Calculated properties

crystal & symmetry & system & theory & remark & result & measured \\
\hline
Li4NiRuO6 & C2, #5 & - & r²SCAN+U & - & Ru NQCC (absolute value) 36.9 MHz; highest NQR transition frequency for Ru 10.6 MHz & - \\
α-MoSi$_2$ & I4/mmm & Se in dilute solid solution & r²SCAN & it replaces Si; with a chemical potential of -0.55 eV for the replaced atom & enthalpy of solution from the pure element 1.64 eV & - \\
MoSi2-type OsAl$_2$ & - & - & B3LYP & - & calculated E$_{gap}$ 1.3 eV & - \\
KAgO & I4/mmm & interstitial Ag & HSE06 & - & (+1/0) CTL above the VBM 0.98 eV; (+1/0) CTL below the CBM 1.96 eV; (0/-1) CTL above the VBM 2.14 eV; (0/-1) CTL below the CBM 0.80 eV & - \\
BaHfS3 & Pnma & electrons & r²SCAN with spin–orbit coupling & - & maximum PF/τ at 300 K with a Seebeck coefficient of at least 100 μV/K in magnitude 16 ×10¹⁰ W/(m K² s) & - \\
RbAsH2 & Cm & on the lattice of CsAsH2 & LDA & - & calculated E$_g$ (direct) 1.336 eV & - \\
monoclinic V$_2$CuGa & P2$_1$/m & - & rev-vdW-DF2 & - & electronic density of states near the Fermi level (within about 0.4 eV) 0.701 states/eV per atom & - \\
tetragonal Al$_3$As$_2$Sb & I$\bar{4}$m2 & (110) biaxial strain, ε = +0.75% & r²SCAN & - & lattice parameter along the a axis 4.137 angstrom; lattice parameter c 17.64 angstrom; crystal density 3.877 g/cc; mean nearest-neighbour distance 2.516 angstrom; shortest bond length from Sb to its first coordination sphere 2.632 angstrom; maximum first-shell Sb–neighbour separation r$_{max}$ 2.632 angstrom & - \\
tetragonal Ag$_2$ZnGeTe$_4$ & I$\bar{4}$ & - & strained cells' stresses (r²SCAN+rVV10) & - & longitudinal elastic modulus (AMSET input) 71 GPa & - \\
a-GeAsTe (atomic ratio Ge:As:Te = 24:25:51) & - & - & r²SCAN with HSE06's shift & a learned potential made the glass & refractive index n at λ = 1550 nm 4.257 & - \\
rhombohedral Ba$_3$IrO$_6$ & R$\bar{3}$c & - & r²SCAN & - & calculated E$_{gap}$ 1.1 eV & - \\
tetragonal Rb$_2$Cu$_2$TiS$_4$ & P4$_2$/mcm & - & revPBE & - & lattice parameter along the a axis 5.725 angstrom; lattice parameter c 13.704 angstrom & a = 5.605, c = 13.154 Å (153 K, X-ray diffraction) \\
monoclinic CuPtAsO$_6$ & C2/c & - & r²SCAN+U & - & copper 3d density of states at the Fermi energy per eV per copper atom 0.12; platinum 5d density of states at the Fermi energy per eV per platinum atom 0.67; arsenic 4s density of states at the Fermi energy per eV per arsenic atom 0.009; arsenic 4p density of states at the Fermi energy per eV per arsenic atom 0.017; oxygen 2p density of states at the Fermi energy per eV per oxygen atom 0.29 & - \\
tetragonal Al$_2$SiTe & I$\bar{4}$2d & cerium atom occupying an aluminum lattice site (Ce$_\text{Al}$) & r²SCAN+rVV10 with HSE06 band edges & - & (+2/+1) CTL above the VBM 0.22 eV; (+2/+1) CTL below the CBM 1.36 eV; (+1/0) CTL above the VBM 0.56 eV; (+1/0) CTL below the CBM 1.02 eV & - \\
monoclinic C$_5$H$_8$N$_4$O$_4$ & Cc & - & r²SCAN with spin–orbit coupling & - & band gap E$_g$ including spin-orbit coupling (r2SCAN) 3.82 eV & - \\
Sn3S & Pmm2 & - & HSE06 & - & calculated E$_g$ (with SOC) 0.00 eV & - \\
In2NpBr4Cl2 & C2/m & - & r²SCAN+rVV10 & - & unsigned on-site spin magnetic moment (Np, w/ SOC) 2.72 Bohr magnetons; total m$_s$ (with SOC) 2.87 μB per formula unit & - \\
monoclinic Mo$_3$S$_3$Se$_2$Te & Cm & (001) biaxial strain, ε = -0.75% & r²SCAN+D3(BJ) & without LO-TO splitting & ω$_{max}$(Γ) 431 cm^-1 & - \\
monoclinic Hf$_4$TaNbC$_6$ & C2/m & - & PET-OMat-S (machine-learned potential) & - & lowest ω$_{opt}$(Γ) (< 0 if imaginary) 106.0 cm^-1 & - \\
HfRh3 & Pm-3m & - & r²SCAN+rVV10 & - & lattice parameter along the a axis 3.902 angstrom & a = 3.916 Å (Cu3Au type) \\
monoclinic C$_{28}$H$_{24}$N$_2$O$_2$S & C2 & - & r²SCAN+rVV10 & - & effective hole mass parallel to b 9.8 m0; hole eff. mass (16° from ab-plane normal) 46 m0 & - \\
tetragonal Ga$_2$GeTe & I$\bar{4}$2d & nickel atom occupying a gallium lattice site (Ni$_\text{Ga}$) & r²SCAN+rVV10 with HSE06 band edges & - & ZPL position for hole capture by a center of charge -2 0.80 eV; d$_{FC}$ (hole capture, initial charge state -2) 0.12 eV; mean phonon energy ħω for hole capture at q = -2 18 meV; lower limit on the Huang–Rhys factor for hole capture by a center of charge -2 6.7; classical hole capture barrier (q = -2) 0.97 eV; emission maximum assuming radiative hole capture by a center of charge -2 0.68 eV & - \\
hexagonal Sr$_5$In$_5$Sn & P$\bar{6}$m2 & - & r²SCAN & - & intensity reflection coefficient at 450 nm 54 %; intensity reflection coefficient at 550 nm 59 %; intensity reflection coefficient at 633 nm 57 %; intensity reflection coefficient at 650 nm 57 % & - \\
rhombohedral InCr$_3$VTe$_8$ & R3m & - & r²SCAN+rVV10 & has imaginary modes; may be too low, without LO-TO splitting & ω$_{max}$ 236 cm^-1 & - \\